DFT results

r2SCAN predicts that cubic Mg3 Ni2 Ti1 (Fd-3m, No. 227) has a Ti 3d projected DOS at the Fermi level (states/eV per Ti atom) of 0.80 and a Ni 3d projected DOS at the Fermi level (states/eV per Ni atom) of 0.34.

r²SCAN+U gives triclinic Cr1 Mn1 O3 (P-1, No. 2) a mass per unit volume of 5.14 g/cm3.

r2SCAN predicts that Sr2Ru2Ga3 (C2/m) has a formation energy from the elements of -0.33 eV/atom.

r2SCAN predicts that a (001)-oriented surface of orthorhombic Li2Si3O7 (lithium trisilicate) (Pbcm, No. 57) has a VBM depth below vacuum of 6.72 eV.

r²SCAN with HSE06 band edges gives an O self-interstitial in 2H-silver cobalt oxide (P63/mmc, No. 194) (remark: further charges may be stable) an E_ZPL (hole capture, initial charge -1) of 2.43 eV, a relaxation energy for hole capture in charge state -1 of 0.76 eV, a free-to-bound emission peak (radiative hole capture, initial q = -1) of 1.67 eV and a photoluminescence linewidth at 300 K for recombination of a valence-band hole with the defect in charge state -1 of 0.47 eV.

r2SCAN predicts that orthorhombic Ag2 La3 Sn1 (Cmmm, No. 65) has a plasma energy ħω_p of 3.29 eV, an rms electron group velocity at E_F of 3.81 ×10⁵ m/s, a ρλ of 19.1 ×10⁻¹⁶ Ω m², a minimum unscreened plasma frequency of 3.02 eV, a maximum Drude plasma frequency of 3.72 eV and a best-axis ρλ of 15.4 ×10⁻¹⁶ Ω m².

HSE06 gives monoclinic Ba1 F5 La1 (C2/c, No. 15) a computed minimum vertical gap between the valence and conduction bands of 9.32 eV and a computed band-gap energy (incl. SOC) of 9.21 eV.

r2SCAN predicts that Ta7Fe6B8 (P6/m) has a bulk resistivity times mean free path along the axis where the product is largest of 65.5 ×10⁻¹⁶ Ω m².

r2SCAN gives triclinic ordered Ga1.75Al0.25O3 (P-1, No. 2) (remark: without LO-TO splitting) a highest phonon wavenumber at q = 0 (without LO–TO splitting) of 773 1/cm.

r2SCAN predicts that Y4TiSi2O9F6 (Cmcm) (at 300 K) has an a-axis lattice thermal conductivity of 4.4 W/mK, a lattice thermal conductivity along the b axis of 3.9 W/mK and a κ_L along c of 5.0 W/mK.

PBEsol gives orthorhombic LaGaO3 (lanthanum gallate) (Imma, No. 74) a Voigt–Reuss–Hill shear modulus of 73.06 GPa, a polycrystalline Young's modulus (Hill) of 192.9 GPa, a Poisson's ratio (Voigt–Reuss–Hill average) of 0.320, an isotropic aggregate V_P of 6.159 km/s and a transverse sound velocity v_t of the polycrystalline aggregate of 3.166 km/s.

r2SCAN gives ZrPtGe2 (P4/nmm) a formation energy from the elements of -0.65 eV/atom.

r²SCAN+U gives monoclinic V(CO3)2 (vanadium(IV) carbonate) (P21/c, No. 14) (300 K) a κ_ph of 3.8 W/mK, an isotopically pure lattice thermal conductivity of 3.8 W/mK, a lattice thermal conductivity including grain-boundary scattering (100 nm grains) of 3.2 W/mK, a lattice contribution to the thermal diffusivity of 1.7 mm²/s, a volumetric heat capacity at constant volume of 2.21 MJ/(m³ K) and a heat-capacity-weighted mean anharmonic linewidth relative to frequency (%) of 2.8.

r2SCAN predicts that monoclinic In4 Sr5 (C2/m, No. 12) has an imaginary part of the interband dielectric function at 3 eV of 6.0 and an imaginary part of the interband dielectric function at 5 eV of 4.4.

r2SCAN gives tetragonal Cr1 Fe8 (I4/mmm, No. 139) a CIE L* of 81, a color coordinate a* of -1, a colour coordinate b* of 2 and a chroma in the CIE L*a*b* colour space of 2.

r²SCAN+rVV10 predicts that TiO2(100) [P42/mnm] deposited on trigonal SrMg2As2(0001) has a separation work of 0.696 J m-2, a d_min (film–substrate) of 2.03 Å and an interface dipole of 1.04 eV.

r2SCAN gives monoclinic Ba2 Si1 Zn2 (C2/m, No. 12) a 5p orbital population per Ba atom (occupied states) of 6.0, a mean energy of the filled barium 5p states measured from the Fermi level of -13.94 eV, a 3d orbital population per Zn atom (occupied states) of 10, a mean energy of the filled zinc 3d states measured from the Fermi level of -7.24 eV, a 3p orbital population per Si atom (occupied states) of 4.3 and a mean energy of the filled silicon 3p states measured from the Fermi level of -1.81 eV.

r2SCAN gives rhombohedral Ni4 Sc3 Zn1 (R-3m, No. 166) a 3d orbital population per Sc atom (occupied states) of 2.0, a mean energy of the filled scandium 3d states measured from the Fermi level of -2.25 eV, a 3d orbital population per Ni atom (occupied states) of 8.9, a mean energy of the filled nickel 3d states measured from the Fermi level of -2.03 eV, a 3d orbital population per Zn atom (occupied states) of 10 and a mean energy of the filled zinc 3d states measured from the Fermi level of -7.13 eV.

r²SCAN+U predicts that the (0001) surface of Ca4MnF10 (R-3m) (ending in F over Ca, F, F, Ca, F and F) has an E_surf of 0.48 J m-2.

r²SCAN+rVV10 gives fcc Au(111) deposited on scheelite-type ZrGeO4(001) a d_min (film–substrate) of 2.61 Å and an interface dipole of 0.486 eV.

HSE06 gives mobile holes (h⁺) in rhombohedral Ho1 Rb1 S2 (R-3m, No. 166) a 600 K Seebeck coefficient when doped to 1e+18 carriers per cubic centimeter of 653 uV/K, a 600 K Seebeck coefficient when doped to 1e+19 carriers per cubic centimeter of 455 uV/K, a 600 K Seebeck coefficient when doped to 1e+20 carriers per cubic centimeter of 261 uV/K and a 600 K Seebeck coefficient when doped to 1e+21 carriers per cubic centimeter of 95 uV/K.

r²SCAN+rVV10 gives monoclinic Ba2 Br1 O2 S1 Sb1 (P21/m, No. 11) an avg. Bader vol. (Ba) of 26.3 Å3, an avg. Bader vol. (Sb) of 22.3 Å3, an avg. Bader vol. (O) of 15.8 Å3, an avg. Bader vol. (S) of 33.3 Å3 and an avg. Bader vol. (Br) of 39.7 Å3.

rVV10 predicts that hexagonal BN (boron nitride) (P-6m2, No. 187) (+1% [0001] uniaxial strain) has a volume of 9.2 A^3/atom. In the lab, unstrained BN (F-43m) shows a volume of 5.91 Å³/atom (diffraction).

r2SCAN gives Mn2InCr3Se8 (R-3m) (at 300 K) a frequency below which phonons contribute 50% of κ_L of 37 1/cm and a frequency below which phonons contribute 90% of κ_L of 104 1/cm.

r²SCAN+rVV10 predicts that antimonene monolayer supported on Al(111) has an ideal work of separation (unrelaxed) of 0.563 J m-2, a sheet-to-surface distance of 2.78 Å and a WF of the contact of 4.07 eV.

HSE06 + spin-orbit coupling predicts that Cu2InAlSe3S (P1) has a n_i at 900 K of 2.4e+15 per cm³.

r²SCAN+rVV10 gives orthorhombic Ba1 Ir1 Te3 (Pnma, No. 62) a mass per unit volume of 7.92 g/cm3, a formation energy ΔE_cp relative to the most competing phases of 138 meV/atom, a cohesion energy of 4.38 eV/atom and a N(E_F) of 0.55 per eV per atom.

r2SCAN gives orthorhombic SrHfO3 (strontium hafnate) (Cmcm, No. 63) a minimum optical phonon frequency ω_min at the Γ point (imaginary modes negative) of 57.86 1/cm, an average ε_∞ of 4.038 and a static refractive index n(0) averaged over directions of 2.010.

r²SCAN shifted to the HSE06 gap + spin-orbit coupling gives rhombohedral Ca1 Cl6 Li2 Pb1 (R3, No. 146) an energy at which direct absorption first reaches 1 per micrometre of 4.50 eV, a computed offset of the absorption onset above the band gap of 0.00 eV, an energy at which direct absorption first reaches 10 per micrometre of 4.56 eV, an α_dir(589 nm) of 0.00 per μm and an ideal solar cell efficiency η (thickness L = 0.5 μm, direct absorption) of 0.0 %.

r2SCAN gives RbTa3O6(TeO3)2 (Pbcm) a ⟨q_Bader⟩(Rb) of 0.89 e, a ⟨q_Bader⟩(Ta) of 3.06 e, a ⟨q_Bader⟩(Te) of 2.44 e and a ⟨q_Bader⟩(O) of -1.25 e.

r²SCAN+rVV10 predicts that monoclinic La2 Nd1 Se6 Tl3 (C2/m, No. 12) has a shortest Nd–Se distance of 2.97 Å, a shortest La–Se distance of 3.01 Å and a shortest Tl–Se distance of 3.31 Å.

r2SCAN predicts that amorphous Si56B30Zr9Al5 oxynitride with 16% N (remark: a learned potential made the glass) has a static dielectric constant of 5.444.